DFT results

| Crystal | Symmetry | measured | Functional | Remark | Result |
|---|---|---|---|---|---|
| MgO<sub>2</sub>Zn | P3m1 | - | r2SCAN | - | hydrostatic pressure coefficient of the energy gap 25.2 meV/GPa; calculated band gap volume deformation potential -3.42 eV; calculated V(∂E<sub>g</sub>^dir/∂V) -3.42 eV; bulk modulus −V(∂P/∂V) 136 GPa |
| chalcopyrite silver gallium diselenide | - | pressure slope of the gap = 53 meV/GPa (chalcopyrite, 300 K), bulk modulus = 59.8 GPa (chalcopyrite) | r2SCAN+rVV10 | - | hydrostatic pressure coefficient of the energy gap 47.0 meV/GPa; calculated band gap volume deformation potential -2.85 eV; calculated V(∂E<sub>g</sub>^dir/∂V) -2.85 eV; bulk modulus −V(∂P/∂V) 60.7 GPa |
| Ba4(HF2)(PF6)3F4 | P-1 | - | r2SCAN | - | hydrostatic pressure coefficient of the energy gap 19.0 meV/GPa; calculated band gap volume deformation potential -0.57 eV; calculated V(∂E<sub>g</sub>^dir/∂V) -0.57 eV; bulk modulus −V(∂P/∂V) 30.3 GPa |
| C12H15NO4 | P-1 | - | r2SCAN+rVV10 | - | hydrostatic pressure coefficient of the energy gap -114 meV/GPa; calculated band gap volume deformation potential 1.22 eV; calculated V(∂E<sub>g</sub>^dir/∂V) 1.18 eV; bulk modulus −V(∂P/∂V) 10.7 GPa |
| K3CrO4 | Fmm2 | - | r2SCAN+U | - | hydrostatic pressure coefficient of the energy gap -1.1 meV/GPa; calculated band gap volume deformation potential 0.04 eV; calculated V(∂E<sub>g</sub>^dir/∂V) -0.13 eV; volume dependence of the magnetic moment, ∂ln m/∂ln V 0.07; bulk modulus −V(∂P/∂V) 34.1 GPa |
| C<sub>4</sub>H<sub>7</sub>KO<sub>6</sub> | Cc | - | r2SCAN+rVV10 | - | hydrostatic pressure coefficient of the energy gap 10.2 meV/GPa; calculated band gap volume deformation potential -0.26 eV; calculated V(∂E<sub>g</sub>^dir/∂V) -0.33 eV; bulk modulus −V(∂P/∂V) 25.8 GPa |
| CaIrVO6 | C2/c | - | r2SCAN | - | hydrostatic pressure coefficient of the energy gap -9.1 meV/GPa; calculated band gap volume deformation potential 1.01 eV; calculated V(∂E<sub>g</sub>^dir/∂V) 0.74 eV; volume dependence of the magnetic moment, ∂ln m/∂ln V 0.13; bulk modulus −V(∂P/∂V) 111 GPa |
| calcium zirconium oxide | Pbam | CaZrO3 (Pnma): bulk modulus = 154 GPa (high-pressure diffraction) | r2SCAN | - | hydrostatic pressure coefficient of the energy gap 21.2 meV/GPa; calculated band gap volume deformation potential -3.43 eV; calculated V(∂E<sub>g</sub>^dir/∂V) -3.48 eV; bulk modulus −V(∂P/∂V) 162 GPa |
| F<sub>5</sub>Rb<sub>2</sub>Zn | P4/mmm | - | r2SCAN | - | hydrostatic pressure coefficient of the energy gap 29.5 meV/GPa; calculated band gap volume deformation potential -0.70 eV; calculated V(∂E<sub>g</sub>^dir/∂V) -0.70 eV; volume dependence of the magnetic moment, ∂ln m/∂ln V 0.11; bulk modulus −V(∂P/∂V) 23.8 GPa |
| C<sub>3</sub>H<sub>10</sub>N<sub>10</sub>O | P-1 | - | r2SCAN+rVV10 | - | hydrostatic pressure coefficient of the energy gap -39.6 meV/GPa; calculated band gap volume deformation potential 0.57 eV; calculated V(∂E<sub>g</sub>^dir/∂V) 0.57 eV; bulk modulus −V(∂P/∂V) 14.3 GPa |
| Bi<sub>2</sub>O<sub>4</sub>Pd | P4/ncc | - | r2SCAN | - | hydrostatic pressure coefficient of the energy gap -0.2 meV/GPa; calculated band gap volume deformation potential 0.01 eV; calculated V(∂E<sub>g</sub>^dir/∂V) -0.45 eV; bulk modulus −V(∂P/∂V) 55.3 GPa |
| Ga<sub>2</sub>NiO<sub>6</sub>Te | C2/c | - | r2SCAN+U | - | hydrostatic pressure coefficient of the energy gap 12.2 meV/GPa; calculated band gap volume deformation potential -1.35 eV; calculated V(∂E<sub>g</sub>^dir/∂V) -2.05 eV; volume dependence of the magnetic moment, ∂ln m/∂ln V 0.00; bulk modulus −V(∂P/∂V) 110 GPa |
| Ba<sub>2</sub>Bi<sub>2</sub>OSr<sub>2</sub> | I4/mmm | - | r2SCAN+rVV10 | - | hydrostatic pressure coefficient of the energy gap -50.6 meV/GPa; calculated band gap volume deformation potential 2.03 eV; calculated V(∂E<sub>g</sub>^dir/∂V) 2.03 eV; bulk modulus −V(∂P/∂V) 40.1 GPa |
| Ag<sub>2</sub>BGaSe<sub>4</sub> | I-4 | - | r2SCAN | - | hydrostatic pressure coefficient of the energy gap 68.9 meV/GPa; calculated band gap volume deformation potential -4.57 eV; calculated V(∂E<sub>g</sub>^dir/∂V) -4.05 eV; bulk modulus −V(∂P/∂V) 66.3 GPa |
| B<sub>3</sub>Ca<sub>4</sub>NaO<sub>9</sub> | Ama2 | - | r2SCAN | - | hydrostatic pressure coefficient of the energy gap 65.4 meV/GPa; calculated band gap volume deformation potential -6.29 eV; calculated V(∂E<sub>g</sub>^dir/∂V) -6.28 eV; bulk modulus −V(∂P/∂V) 96.2 GPa |
| C16H36Ag2N4O5 | C2 | - | r2SCAN+rVV10 | - | hydrostatic pressure coefficient of the energy gap 67.7 meV/GPa; calculated band gap volume deformation potential -0.86 eV; bulk modulus −V(∂P/∂V) 12.7 GPa |
| CdH<sub>10</sub>C<sub>8</sub>O<sub>12</sub> | P-1 | - | r2SCAN+rVV10 | - | hydrostatic pressure coefficient of the energy gap -71.6 meV/GPa; calculated band gap volume deformation potential 1.59 eV; calculated V(∂E<sub>g</sub>^dir/∂V) 1.43 eV; bulk modulus −V(∂P/∂V) 22.3 GPa |
| AsBaMgPSr | Cmc2<sub>1</sub> | - | r2SCAN+rVV10 | - | hydrostatic pressure coefficient of the energy gap -20.2 meV/GPa; calculated band gap volume deformation potential 0.80 eV; bulk modulus −V(∂P/∂V) 39.7 GPa |
| C<sub>4</sub>H<sub>6</sub>O<sub>2</sub>N<sub>2</sub> | P2<sub>1</sub>/c | - | r2SCAN+rVV10 | - | hydrostatic pressure coefficient of the energy gap -64.1 meV/GPa; calculated band gap volume deformation potential 1.29 eV; calculated V(∂E<sub>g</sub>^dir/∂V) 1.15 eV; bulk modulus −V(∂P/∂V) 20.1 GPa |
| F<sub>6</sub>GePd | R-3 | - | r2SCAN | - | hydrostatic pressure coefficient of the energy gap 19.0 meV/GPa; calculated band gap volume deformation potential -0.65 eV; calculated V(∂E<sub>g</sub>^dir/∂V) -0.88 eV; volume dependence of the magnetic moment, ∂ln m/∂ln V -0.04; bulk modulus −V(∂P/∂V) 34.3 GPa |
| MnSb4S7 | C2/m | - | r2SCAN+rVV10 | - | hydrostatic pressure coefficient of the energy gap -24.0 meV/GPa; calculated band gap volume deformation potential 0.71 eV; calculated V(∂E<sub>g</sub>^dir/∂V) 1.71 eV; volume dependence of the magnetic moment, ∂ln m/∂ln V 0.03; bulk modulus −V(∂P/∂V) 29.6 GPa |
| InMg<sub>2</sub>O<sub>6</sub>Sb | R3 | - | r2SCAN | - | hydrostatic pressure coefficient of the energy gap 43.3 meV/GPa; calculated band gap volume deformation potential -7.20 eV; calculated V(∂E<sub>g</sub>^dir/∂V) -7.25 eV; bulk modulus −V(∂P/∂V) 166 GPa |
| MnO<sub>8</sub>P<sub>2</sub>Zn<sub>2</sub> | P2<sub>1</sub>/c | - | r2SCAN+U | - | hydrostatic pressure coefficient of the energy gap 15.8 meV/GPa; calculated band gap volume deformation potential -1.13 eV; calculated V(∂E<sub>g</sub>^dir/∂V) -0.95 eV; volume dependence of the magnetic moment, ∂ln m/∂ln V 0.02; bulk modulus −V(∂P/∂V) 71.6 GPa |
| low-temperature monoclinic sodium dodecahydrododecaborate | - | - | r2SCAN | - | hydrostatic pressure coefficient of the energy gap 158 meV/GPa; calculated band gap volume deformation potential -2.00 eV; calculated V(∂E<sub>g</sub>^dir/∂V) -2.14 eV; bulk modulus −V(∂P/∂V) 12.7 GPa |
| C<sub>7</sub>H<sub>9</sub>ClN<sub>4</sub>O<sub>2</sub> | P-1 | - | r2SCAN+rVV10 | - | hydrostatic pressure coefficient of the energy gap -82.9 meV/GPa; calculated band gap volume deformation potential 1.15 eV; calculated V(∂E<sub>g</sub>^dir/∂V) 1.16 eV; bulk modulus −V(∂P/∂V) 13.8 GPa |
| Hf<sub>2</sub>La<sub>3</sub>N<sub>3</sub>O<sub>4</sub> | Imm2 | - | r2SCAN | - | hydrostatic pressure coefficient of the energy gap -15.1 meV/GPa; calculated band gap volume deformation potential 2.27 eV; calculated V(∂E<sub>g</sub>^dir/∂V) 2.27 eV; bulk modulus −V(∂P/∂V) 151 GPa |
| Bi<sub>2</sub>CaK<sub>2</sub>Yb | P-4m2 | - | r2SCAN+rVV10 | - | hydrostatic pressure coefficient of the energy gap 74.1 meV/GPa; calculated band gap volume deformation potential -1.41 eV; calculated V(∂E<sub>g</sub>^dir/∂V) -1.52 eV; bulk modulus −V(∂P/∂V) 19.0 GPa |
| C20H14N2 | P-1 | - | r2SCAN+rVV10 | - | hydrostatic pressure coefficient of the energy gap -42.0 meV/GPa; calculated band gap volume deformation potential 0.46 eV; calculated V(∂E<sub>g</sub>^dir/∂V) 0.21 eV; bulk modulus −V(∂P/∂V) 10.9 GPa |
| orthorhombic CsCaI3 | Pnma | - | r2SCAN+rVV10 | - | hydrostatic pressure coefficient of the energy gap -1.3 meV/GPa; calculated band gap volume deformation potential 0.02 eV; bulk modulus −V(∂P/∂V) 17.6 GPa |
| HgCdTe2 | R3m | - | r2SCAN+rVV10 | - | hydrostatic pressure coefficient of the energy gap 57.9 meV/GPa; calculated band gap volume deformation potential -2.49 eV; calculated V(∂E<sub>g</sub>^dir/∂V) -2.49 eV; bulk modulus −V(∂P/∂V) 43.0 GPa |
| Er(NO3)3 | P21/c, #14 | - | r2SCAN+rVV10 | 4f levels left out | hydrostatic pressure coefficient of the energy gap 4.2 meV/GPa; calculated band gap volume deformation potential -0.11 eV; calculated V(∂E<sub>g</sub>^dir/∂V) -0.11 eV; bulk modulus −V(∂P/∂V) 26.4 GPa |
| O<sub>3</sub>SrTc | Pnma | - | r2SCAN | - | hydrostatic pressure coefficient of the energy gap 4.2 meV/GPa; calculated band gap volume deformation potential -0.78 eV; calculated V(∂E<sub>g</sub>^dir/∂V) -0.70 eV; volume dependence of the magnetic moment, ∂ln m/∂ln V 0.50; bulk modulus −V(∂P/∂V) 188 GPa |